First-principles data

Compound  Symmetry  Case  Functional  Remark  Result  experiment
FeCl3  C2/c  -  r2SCAN+rVV10  -  magnetisation 0.00 T; lead of parallel spins over the best other order -23 meV per magnetic atom  -
SeO2  Pmc21  -  r2SCAN+rVV10  -  density 3.96 g/cm³; energy above competing phases 51 meV/atom; cohesive energy 3.50 eV/atom  SeO2 (selenolite, P42/mbc): density = 4.16 g/cm³ (calculated from X-ray cell)
RbRa2Ta3O10  Amm2  -  r2SCANh  -  formation energy -3.10 eV/atom  -
FePdF5  P21/c  -  HSE  -  calculated band gap 4.03 eV  -
ZrMo2 Laves phase  -  -  GGA-PBEsol  -  phonon-limited resistivity at 300 K 12.9 μΩ cm  -
BaBe2Si2  I4/mmm  -  r2SCAN, from the optical spectrum  -  plasma energy of the free electrons 2.85 eV  -
face-centered cubic Ir  -  strained +6.75% in shear between [001] and [110]  r²SCAN  -  density of states within about 0.2 eV of the Fermi level 0.902 states/eV per atom; mean Fermi velocity 7.908 10⁵ m/s; Drude plasma energy (mean over directions) 10.80 eV; resistivity times mean free path, ρλ (mean over directions) 3.698 10⁻¹⁶ Ω m²; energy relative to the unstrained cell 56.91 meV/atom; shear stress 18.93 GPa  Ir (Fm-3m): product of resistivity and mean free path = 3.8 10⁻¹⁶ Ω m² (film, 295 K, by Fuchs' model, Fuchs-Sondheimer fit of resistivity against thickness)
Cu2ZnTiS4  I-4  -  r2SCAN+rVV10  without LO-TO splitting  highest zone-center phonon frequency 413 cm-1  -
Li2CaHfO4  C2/m  -  GGA-PBEsol  -  volume 11.4 Å³/atom  -
Y2TlAg  Fm-3m  -  GGA-PBEsol  -  bulk modulus 70 GPa  -
OsBeSi  P4/nmm  -  r²SCAN  -  volume 11.6 Å³/atom  -
NaZn2  Fd-3m  -  LDA  -  volume 16.9 Å³/atom  -